Computed values

Formula	Symmetry	measured	Functional	Remark	V/N [Å³ per atom]
InSb2Se	C2/m, #12	-	r2SCAN+rVV10	-	31.2
HgCu2GeS4	Fmm2, #42	HgCu2GeS4 (I-42m): volume 19.84 Å³/atom (diffraction)	r2SCAN meta-GGA	-	19.9
Pr3Pd6Sb5	Pmmn	-	r2SCAN meta-GGA	-	22.1
C2N4O4Te3	C2/c, #15	-	HSE06+D3	-	18.9
VCo3Se6	R-3	-	SevenNet-0 (machine-learned potential)	-	17.8
InLaSi	Pmmm, #47	-	PET-MAD-S 1.6 (machine-learned potential)	-	25.2
CsAu2AsSe4	I222	-	r2SCAN+rVV10	-	30.9
CsTl2VCl6	R-3	-	r2SCAN+U+rVV10	-	31.1
Co7Ti	Fm-3m, #225	-	r2SCAN+rVV10	doubtful	11.2
IrNb5B4	Pmmn, #59	-	r2SCAN meta-GGA	-	12.4
CoMoSi	F-43m, #216	-	PET-OMat-S (machine-learned potential)	-	14.2
Pt5Ag2	I4/mmm, #139	-	N12	-	15.6
SrMgZn2	R-3m	-	MACE-MPA-0 (machine-learned potential)	-	26.0
InAlCuAgTe4	I-4, #82	-	PBEsol+U	-	29.7
Al2V4CN	P-3m1, #164	-	r2SCAN meta-GGA	-	11.7
Ba3SrAg4Se6	Cm	-	DFT (PBEsol)	-	26.6